DFT results

trigonal NiMnSe<sub>2</sub> (P-3m1, No. 164) by r2SCAN shifted to the HSE06 gap → real part of the refractive index at 589 nm with the electric field perpendicular to c 4.16, refractive index n in the crystallographic c direction at λ = 589 nm 4.33
rhombohedral SrMgAsBr (R-3m, No. 166) by r2SCAN+rVV10 shifted to the HSE06 gap → real part of the refractive index at 589 nm with the electric field perpendicular to c 2.51, refractive index n in the crystallographic c direction at λ = 589 nm 2.43
monoclinic Ba<sub>2</sub>InUS<sub>6</sub> (P2<sub>1</sub>/c, No. 14) by r2SCAN+rVV10 shifted to the HSE06 gap → RI at 589 nm (17° from the c axis) 2.62, RI at 589 nm (along b) 2.63, 589 nm refractive index along an indicatrix axis inclined at 52° to a 2.64
orthorhombic TlCdGaF<sub>6</sub> (Imma, No. 74) by r2SCAN shifted to the HSE06 gap → refractive index along the a axis at 589 nm 1.64, RI at 589 nm (along b) 1.63, refractive index n in the crystallographic c direction at λ = 589 nm 1.64
tetragonal Rb<sub>2</sub>MnSnS<sub>4</sub> (I-4, No. 82) by r2SCAN+rVV10 shifted to the HSE06 gap → real part of the refractive index at 589 nm with the electric field perpendicular to c 2.27, refractive index n in the crystallographic c direction at λ = 589 nm 2.12
orthorhombic RbSr<sub>2</sub>RuO<sub>5</sub> (Immm, No. 71) by r2SCAN shifted to the HSE06 gap → refractive index along the a axis at 589 nm 2.49, RI at 589 nm (along b) 2.21, refractive index n in the crystallographic c direction at λ = 589 nm 2.31
triclinic C<sub>4</sub>H<sub>15</sub>N<sub>5</sub>O<sub>5</sub>S (P-1, No. 2) by r2SCAN+rVV10 shifted to the HSE06 gap → RI at 589 nm (34° from the c axis) 1.54, 589 nm refractive index along an indicatrix axis inclined at 54° to a 1.63, RI at 589 nm (vibration direction 36° from b) 1.68
trigonal AgNiInF<sub>6</sub> (P-31c, No. 163) by r2SCAN+U shifted to the HSE06 gap → real part of the refractive index at 589 nm with the electric field perpendicular to c 1.55, refractive index n in the crystallographic c direction at λ = 589 nm 1.53
rhombohedral NaRu(PO<sub>4</sub>)<sub>2</sub> (R-3, No. 148) by r2SCAN shifted to the HSE06 gap → real part of the refractive index at 589 nm with the electric field perpendicular to c 2.71, refractive index n in the crystallographic c direction at λ = 589 nm 2.48
triclinic RuAs<sub>3</sub> (P-1, No. 2) by r2SCAN shifted to the HSE06 gap → 589 nm refractive index along an indicatrix axis inclined at 11° to a 4.77, n(589 nm, E nearly ⊥ ac) 4.98, RI at 589 nm (14° from the c axis) 5.18
orthorhombic BaLa<sub>2</sub>VO<sub>5</sub> (Immm, No. 71) by r2SCAN+U shifted to the HSE06 gap → refractive index along the a axis at 589 nm 2.29, RI at 589 nm (along b) 2.04, refractive index n in the crystallographic c direction at λ = 589 nm 2.40
C8H19ClGaN (P-1) by r2SCAN+rVV10 shifted to the HSE06 gap → RI at 589 nm (57° from the c axis) 1.62, RI at 589 nm (vibration direction 31° from b) 1.65, RI at 589 nm (34° from the c axis) 1.67
tetragonal Li<sub>2</sub>CaEuF<sub>8</sub> (I-4, No. 82) by r2SCAN shifted to the HSE06 gap → real part of the refractive index at 589 nm with the electric field perpendicular to c 1.28, refractive index n in the crystallographic c direction at λ = 589 nm 1.15
orthorhombic (NO<sub>2</sub>)BiF<sub>6</sub> (Cmmm, No. 65) by r2SCAN+rVV10 shifted to the HSE06 gap → refractive index along the a axis at 589 nm 1.51, RI at 589 nm (along b) 1.77, refractive index n in the crystallographic c direction at λ = 589 nm 1.54
triclinic C<sub>8</sub>H<sub>7</sub>IO<sub>2</sub>Ru (P-1, No. 2) by r2SCAN+rVV10 shifted to the HSE06 gap → RI at 589 nm (36° from the c axis) 1.90, RI at 589 nm (vibration direction 37° from b) 1.92, 589 nm refractive index along an indicatrix axis inclined at 19° to a 2.07
Na2[B(OH)4]Cl (P4/nmm) by r2SCAN shifted to the HSE06 gap → real part of the refractive index at 589 nm with the electric field perpendicular to c 1.53, refractive index n in the crystallographic c direction at λ = 589 nm 1.54; vs measured: refractive index = 1.519 (at 589 nm, in the basal plane), refractive index = 1.503 (teepleite, at 589 nm, along c)
monoclinic CsNa(NO<sub>3</sub>)<sub>2</sub> (C2/c, No. 15) by r2SCAN shifted to the HSE06 gap → RI at 589 nm (18° from the c axis) 1.45, RI at 589 nm (along b) 1.60, 589 nm refractive index along an indicatrix axis inclined at 43° to a 1.66
monoclinic FeWCl<sub>5</sub> (C2/c, No. 15) by r2SCAN+U+rVV10 shifted to the HSE06 gap → index of refraction at 589 nm for light polarized perpendicular to the ab-plane 1.96, refractive index along the a axis at 589 nm 2.05, RI at 589 nm (along b) 2.06
orthorhombic NaAtO<sub>3</sub> (Pnma, No. 62) by r2SCAN shifted to the HSE06 gap with spin–orbit coupling → refractive index along the a axis at 589 nm 2.03, RI at 589 nm (along b) 2.29, refractive index n in the crystallographic c direction at λ = 589 nm 2.22
triclinic C<sub>14</sub>H<sub>18</sub>CdO<sub>12</sub>S<sub>2</sub> (P-1, No. 2) by r2SCAN+rVV10 shifted to the HSE06 gap → RI at 589 nm (vibration direction 19° from b) 1.57, 589 nm refractive index along an indicatrix axis inclined at 24° to a 1.86, RI at 589 nm (19° from the c axis) 1.97
trigonal Na<sub>2</sub>Al<sub>2</sub>SnO<sub>6</sub> (P-31m, No. 162) by r2SCAN shifted to the HSE06 gap → real part of the refractive index at 589 nm with the electric field perpendicular to c 1.72, refractive index n in the crystallographic c direction at λ = 589 nm 1.65
triclinic Sr<sub>6</sub>Nb<sub>2</sub>O<sub>11</sub> (P1, No. 1) by r2SCAN shifted to the HSE06 gap → 589 nm refractive index along an indicatrix axis inclined at 42° to a 1.96, RI at 589 nm (vibration direction 14° from b) 1.97, refractive index at 589 nm nearly normal to the ab plane 1.98
TlY(SeO4)2 (C2/m) by r2SCAN shifted to the HSE06 gap → RI at 589 nm (along b) 1.72, refractive index at 589 nm for light polarized almost perpendicular to the bc plane 1.72, RI at 589 nm (7° from the c axis) 1.76
rhombohedral CaPb<sub>3</sub>Br<sub>8</sub> (R-3m, No. 166) by r2SCAN+rVV10 shifted to the HSE06 gap → real part of the refractive index at 589 nm with the electric field perpendicular to c 2.21, refractive index n in the crystallographic c direction at λ = 589 nm 2.11